{"compound": "Cd1 Ge2 Na2 Se6", "space_group": "Cc, no. 9", "method": "DFT (PBEsol)", "theoretical least direct gap [eV]": 1.41}
{"compound": "ZnBe2Te3", "space_group": "Imm2", "method": "r2SCAN+rVV10", "volume [Å³/atom]": 24.2}
{"compound": "lutetium copper oxide LuCu2O4", "space_group": "I41/a, no. 88", "method": "r2SCAN meta-GGA", "density of states within about 0.4 eV of the Fermi level [states/eV per atom]": 0.245, "spin polarisation near the Fermi level [%]": 88.50, "largest spin moment on one atom [μB]": 0.321}
{"compound": "Ag-Au-Hg compound Ag40Au15Hg", "space_group": "P1, no. 1", "method": "r2SCAN meta-GGA", "shear modulus [GPa]": 30, "Young's modulus [GPa]": 84}
{"compound": "nickel cobalt manganese telluride NiCoMnTe3", "space_group": "P21/m, no. 11", "method": "r2SCAN+rVV10", "states at the Fermi level per eV per atom of its element (Ni 3d)": 0.49, "states at the Fermi level per eV per atom of its element (Co 3d)": 0.49, "states at the Fermi level per eV per atom of its element (Mn 3d)": 0.20, "states at the Fermi level per eV per atom of its element (Te 5s)": 0.007, "states at the Fermi level per eV per atom of its element (Te 5p)": 0.32}
{"compound": "Pd-In-Sn compound Pd3In2Sn3", "space_group": "R-3m, no. 166", "system": "under an applied pressure of 10 GPa", "method": "r2SCAN meta-GGA", "volume [Å³/atom]": 18.6}
{"compound": "Sc-In-Ga compound Sc4In3Ga", "space_group": "P4/mmm, no. 123", "method": "r2SCAN meta-GGA", "permittivity at 633 nm (ε1)": 4.8, "permittivity at 633 nm (ε2)": 17}
{"compound": "amorphous Sb11Ge8Te69.7Se11.3", "method": "a learned potential", "density [g/cm³]": 5.584, "number density [atoms/nm³]": 28.732, "mean coordination": 2.631}
{"compound": "CuAlSi2As4", "space_group": "Pc", "method": "Boltzmann equation in r2SCAN", "share of the lattice thermal conductivity that is tunnelling between modes at 300 K by the Boltzmann equation in r2SCAN [%]": 0.46, "ratio of the best direction's lattice thermal conductivity to the worst's at 300 K by the Boltzmann equation in r2SCAN": 1.11, "lattice thermal conductivity in its worst direction at 300 K by the Boltzmann equation in r2SCAN [W/(m K)]": 23.84, "mean width of the phonons, as a share of their frequency, at 300 K by the Boltzmann equation in r2SCAN [%]": 0.52, "mean lattice thermal conductivity in r2SCAN at 300 K [W/(m K)]": 25.1}
{"compound": "Mg-Au-Zn-Ga compound MgAu2Zn2Ga2", "space_group": "C2/m, no. 12", "method": "r2SCAN meta-GGA", "states at the Fermi level [per eV per atom]": 0.22}
{"compound": "Ti3FeRh2", "space_group": "P4/mmm", "system": "(101) surface, 5.6 Å film", "method": "HISS", "theoretical band gap [eV]": 0.00}
{"compound": "Br2 Cl1 K1 Mg1", "space_group": "P21/m, no. 11", "method": "r2SCAN meta-GGA", "Frohlich coupling (hole)": 10, "Frohlich coupling (electron)": 3.1}
{"compound": "In1 Sb1 Te4", "space_group": "C2/m, no. 12", "method": "HSE06 hybrid DFT", "density of states within about 0.2 eV of the Fermi level [states/eV per atom]": 0.477}
{"compound": "full-Heusler TiFe2Ge", "space_group": "Fm-3m, no. 225", "method": "DFT-LDA", "bulk modulus [GPa]": 255}
{"compound": "Ag2 Mg1 Si1 Te4", "space_group": "I-42m, no. 121", "method": "HSE06 with spin–orbit coupling", "undoped Seebeck coefficient (600 K) [μV/K]": -474, "undoped Seebeck coefficient (900 K) [μV/K]": -217}
{"compound": "cerium chromium nitride Ce2CrN3", "space_group": "Immm, no. 71", "method": "r2SCAN meta-GGA", "shear modulus [GPa]": 106, "Young's modulus [GPa]": 266, "Poisson ratio": 0.25, "density [g/cm³]": 7.59, "hydrostatic bulk modulus [GPa]": 176, "universal anisotropy index": 0.29}
{"compound": "Ba-La-Au compound BaLaAu4", "space_group": "I-4m2, no. 119", "method": "r2SCAN meta-GGA", "absorption of a small sphere in water (400 to 700 nm) [μm²/μm³]": 26, "absorption of a small sphere in water (700 to 1350 nm) [μm²/μm³]": 7.9}
{"compound": "indium gallium nitride In3GaN4", "space_group": "Cm, no. 8", "method": "HSE06 hybrid DFT", "remark": "or more", "least vertical distance from the electrons' band to the next, near its edge, in HSE06 [eV]": 3}
{"compound": "Pr-Ni-Tl compound Pr12Ni6Tl", "space_group": "Im-3, no. 204", "method": "r2SCAN meta-GGA", "density [g/cm³]": 7.19, "energy above competing phases [meV/atom]": -11, "states at Fermi level [per eV per atom]": 0.86}
{"compound": "cubic Si3N4", "method": "BLYP", "formation energy [eV/atom]": -0.71, "observed": "formation enthalpy = -776 kJ/mol (powder, oxide melt drop solution calorimetry)"}
{"compound": "platinum silver telluride Pt2AgTe3", "space_group": "P-3m1, no. 164", "system": "(0001) facet, film 10.3 angstroms in thickness", "method": "HSE06 hybrid DFT", "remark": "doubtful: it includes the strain energy of another functional's geometry", "surface energy [J/m2]": 0.10}
{"compound": "As1 Cd2 I1(101)", "space_group": "I-42d, no. 122", "method": "r2SCAN+rVV10", "surface energy [J/m2]": 0.35}
{"compound": "europium gold germanide Eu2AuGe3", "space_group": "Fmmm, no. 69", "system": "(010) facet, terminated by half a plane of Eu, with AuGe3 beneath", "method": "r2SCAN meta-GGA", "moment within spheres of topmost atoms (Eu) [μB]": 6.90}
{"compound": "strontium sulfide SrS3", "space_group": "Aea2, no. 41", "system": "As(S) center, site at 0 0 0.46, multiplicity 4, Wyckoff letter a", "method": "r2SCAN+rVV10 with HSE06 band edges", "remark": "further charges may be stable", "transition level above valence band (0/-1) [eV]": 0.91, "transition level below conduction band (0/-1) [eV]": 1.12}